First-principles data

## Sc₂Fe₃Os (P6₃/mmc)
DFT (r2SCAN) results
largest atomic moment: 2.60 μB
magnetisation: 0.78 T
size of the spin polarisation at Fermi level: 4 %
lead of parallel spins over the best other order: 27 meV per magnetic atom

## NaTl₂VO₄ (Imm2)
DFT (r2SCAN) results
density-of-states mass of the electrons: 1.90 mₑ
electron mass in the lightest direction: 0.74 mₑ
electron mass in the heaviest direction: 3.03 mₑ
electrons' distance to the next band at their edge: 0.67 eV
density-of-states mass of the holes: 1.61 mₑ
hole mass in the lightest direction: 0.55 mₑ

## BaNi₂Ge₂O₈ (P-1)
r2SCAN+U results
volume: 13.0 Å³/atom

## EuFe₂As₂ (I4/mmm)
DFT (r2SCAN) results
largest atomic moment: 6.83 μB
magnetisation: 0.00 T
size of the spin polarisation at Fermi level: 0.0 %
lead of parallel spins over the best other order: -59.4 meV per magnetic atom
lab value: ordered moment 6.8 μB (for Eu, in the orthorhombic phase that it takes on cooling); EuFe2As2 (Fmmm): saturation moment per atom 1.4 μB (in a saturating field, along c, 2 K, SQUID magnetometry)

## Sn₃S₂Se₄ (C2/m), atomically thin sheet, N = 2 layers
r2SCAN+D3(BJ) results
cleavage energy: 0.30 J/m2

## K₄SnS₄ (P-43m)
WC results
mean electron mass: 0.41 m_e

## Ti₃NbN₄ (P4/mmm)
GFN1-xTB (tight binding) results
elastic constant C44: 106.4 GPa
Poisson's ratio (Hill average): 0.295
longitudinal speed of sound in a polycrystal: 7.580 km/s
transverse speed of sound in a polycrystal: 4.086 km/s
elastic Debye temperature: 664.2 K

## BaHSI (P6₃mc)
r2SCAN+rVV10 results
density: 3.73 g/cm³
energy above competing phases: 5 meV/atom
cohesive energy: 3.75 eV/atom